DFT results

compound	symmetry	functional	cell volume per atom [Å³/atom]	experimental value
HgOHF	Pmn2_1, orthorhombic	optB86b-vdW	12.6	HgOHF (P212121): volume 12.59 Å³/atom (diffraction)